{"formula": "CuPt-ordered InAlP2", "sg": "R3m", "xc": "rev-vdW-DF2", "V/N [A^3/atom]": 23.4}
{"formula": "Mg8Si3Ge", "sg": "Pm-3m", "xc": "LDA", "V/N [A^3/atom]": 20.6}
{"formula": "BaSc2F8", "sg": "Cmmm", "xc": "r²SCAN+rVV10", "V/N [A^3/atom]": 18.4}
{"formula": "Tl2SbF5", "sg": "P4mm", "xc": "vdW-DF-cx", "V/N [A^3/atom]": 24.3}
{"formula": "Co2PtZn2", "sg": "I4/mmm", "xc": "r2SCAN", "V/N [A^3/atom]": 12.7}
{"formula": "SrCd2As2", "sg": "C2/m", "xc": "PBEsol", "V/N [A^3/atom]": 25.1}
{"formula": "1T-PdTe2", "measured": "volume = 23.90 Å³/atom (113 K, diffraction)", "xc": "r2SCAN", "V/N [A^3/atom]": 25.1}
{"formula": "ScAuAl", "sg": "P6_3mc", "xc": "r2SCAN", "V/N [A^3/atom]": 18.4}
{"formula": "BaZrB2O6", "sg": "P2_1", "measured": "BaZrB2O6 (R3c): volume = 13.07 Å³/atom (diffraction)", "xc": "r2SCAN", "V/N [A^3/atom]": 11.2}
{"formula": "NaMnF4", "sg": "P2_1/c", "measured": "volume = 12.78 Å³/atom (diffraction)", "xc": "r²SCAN+U", "V/N [A^3/atom]": 12.8}
{"formula": "AlB2-type ZrB2", "measured": "volume = 10.18 Å³/atom (diffraction)", "xc": "rev-vdW-DF2", "V/N [A^3/atom]": 10.3}
{"formula": "ZnCdC2O6", "sg": "R-3", "xc": "PBE", "V/N [A^3/atom]": 10.9}
{"formula": "CdHgZn2S4", "sg": "Cm", "case": "(100) biaxial strain, ε = -2%", "xc": "PBEsol", "V/N [A^3/atom]": 21.5}
{"formula": "B2O3", "sg": "P2", "measured": "B2O3 (P3121): volume = 9.05 Å³/atom (diffraction)", "xc": "r2SCAN", "V/N [A^3/atom]": 12.1}
{"formula": "CaMg3CdB", "sg": "P-3m1", "xc": "r2SCAN", "V/N [A^3/atom]": 20.8}
{"formula": "NaBa2Pt3", "sg": "R-3m", "xc": "rev-vdW-DF2", "V/N [A^3/atom]": 22.5}
{"formula": "Ti3CuP2", "sg": "P-4m2", "xc": "r2SCAN", "V/N [A^3/atom]": 14.1}
{"formula": "YScCl3", "sg": "C2/m", "xc": "HSEsol", "V/N [A^3/atom]": 23.3}
{"formula": "BaGaSiH", "sg": "P3m1", "measured": "volume = 21.11 Å³/atom (diffraction)", "xc": "PBEsol", "V/N [A^3/atom]": 19.9}
{"formula": "Ta2WC3", "sg": "P6_3/mmc", "case": "treated as non-magnetic", "xc": "r2SCAN", "V/N [A^3/atom]": 10.8}
{"formula": "tetragonal perovskite PbTiO3", "measured": "volume = 12.67 Å³/atom (158 K, diffraction)", "xc": "PBEsol", "V/N [A^3/atom]": 12.6}
{"formula": "K2PtBr4", "sg": "P4/mmm", "case": "+2% biaxial strain in the (001) plane", "xc": "LAK", "V/N [A^3/atom]": 34.5}
{"formula": "Cs2RbAg3Sb2", "sg": "R-3m", "xc": "r²SCAN+rVV10", "V/N [A^3/atom]": 35.6}
{"formula": "NaBaVO4", "sg": "P3m1", "xc": "r²SCAN+rVV10", "V/N [A^3/atom]": 15.1}
{"formula": "CsCl-type CoBe", "case": "treated as non-magnetic", "measured": "CoBe (Pm-3m): volume = 8.85 Å³/atom (diffraction)", "xc": "PBE", "V/N [A^3/atom]": 8.7}
{"formula": "CrNbO4", "sg": "Pnc2", "xc": "r²SCAN+rVV10", "V/N [A^3/atom]": 10.6}
{"formula": "LaSbTe", "sg": "P4/nmm", "xc": "r2SCAN", "V/N [A^3/atom]": 31.6}
{"formula": "Lu2PdO4", "sg": "Cmce", "xc": "r2SCAN", "V/N [A^3/atom]": 12.6}
{"formula": "L12 NbZn3", "sg": "Pm-3m", "measured": "volume = 15.22 Å³/atom (diffraction)", "xc": "PBEsol", "V/N [A^3/atom]": 14.6}
{"formula": "MgZrN2", "sg": "I4_1/amd", "xc": "r2SCAN", "V/N [A^3/atom]": 11.4}
{"formula": "B2AsSb", "sg": "R3m", "case": "uniaxially strained by -1.5% along [0001]", "xc": "PET-OMat-S+D3(BJ) (machine-learned potential)", "V/N [A^3/atom]": 15.6}
{"formula": "TiZrN2", "sg": "P-6m2", "xc": "PBE", "V/N [A^3/atom]": 11.0}